Researchers measured Cs4B9Se9 (P-1, Z = 2, diffraction) and found that its volume of the unit cell is 1167 Å³.
When Cs3V2Br9 (P63/mmc, Z = 2) is measured, the volume of the unit cell is 912.4 Å³.
When YbAuIn (P-62m, Z = 3, X-ray diffraction) is measured, the volume of the unit cell is 207.6 Å³.
Researchers measured ThN (Fm-3m, Z = 4, diffraction) and found that its volume of the unit cell is 136.1 Å³.